Simulation summary

Q: What does DD-r2SCANH with spin-orbit coupling give for LiYBe₂F₈ (space group #119)?
A: The calculated electronic band gap is 14.48 eV.

Q: What does WC give for aluminum nitride (AlN) (biaxially strained by -1% in the (0001) plane)?
A: The hole eff. mass (directional harmonic avg.) is 0.769 m_e.

Task: estimate the r2SCAN+rVV10 result for RbAuCl₃ (space group #12).
Answer: calculated Kane energy at the minimum direct band gap 2.91 eV

Task: estimate the r²SCAN result for NiThSe₃ (space group #62).
Answer: formation enthalpy -1.35 eV per atom

Q: What does r²SCAN give for Ag₄₄O₁₅ (space group #111)?
A: The crystallographic density Dx is 7.98 g cm⁻³, the formation energy with respect to competing phases is 31 meV/atom, the cohesive energy of the solid is 2.96 eV per atom and the density of states at the Fermi level is 0.06 per eV per atom.

Experimentally, Sr2CuO3 (Immm) has a band gap of 1.5 eV (single-chain cuprate).
Task: estimate the vdW-DF-cx result for distrontium cuprate (Sr₂CuO₃) (space group #71).
Answer: calculated Eg^dir 0.33 eV

Task: estimate the r²SCAN result for Li₄Mo₃O₈ (space group #160).
Answer: formation enthalpy -2.21 eV per atom

Q: What does r²SCAN give for OsSiS (space group #31)?
A: The crystallographic density Dx is 9.05 g cm⁻³, the formation energy with respect to competing phases is 87 meV/atom and the cohesive energy of the solid is 5.67 eV per atom.

Q: What does r²SCAN give for CuAl11O17 (space group P63/mmc)?
A: The clamped-ion dielectric permittivity ε(∞) is 2.90, the lowest optic-mode frequency ω_opt,min is 39 cm⁻¹, the wavenumber of the highest vibrational mode at the Brillouin zone center with TO–LO splitting is 1231 cm⁻¹ and the Pekar factor 1/ε∞ − 1/ε_0 is 0.251.

When LiBr (Fm-3m) is measured, the band gap is 7.6 eV. When LiBr (cubic, Fm-3m) is measured, the density is 3.46 g/cm³ (298 K).
Q: What does r2SCANh give for zinc-blende lithium bromide?
A: The calculated Eg^dir is 6.28 eV, the crystallographic density Dx is 2.89 g cm⁻³ and the formation energy with respect to competing phases is -944 meV/atom.

Q: What does GGA-PBE give for ordered YSc₀.₅In₀.₅N₂ (space group #139) (biaxially strained by -1% in the (110) plane)?
A: The lowest q = 0 optical phonon frequency ν_opt (minus sign if imaginary) is 103.0 cm⁻¹.

Q: What does r²SCAN give for ZrGa (space group #166)?
A: The crystallographic density Dx is 7.23 g cm⁻³, the formation energy with respect to competing phases is 143 meV/atom, the cohesive energy of the solid is 4.85 eV per atom and the density of states at the Fermi level is 0.37 per eV per atom.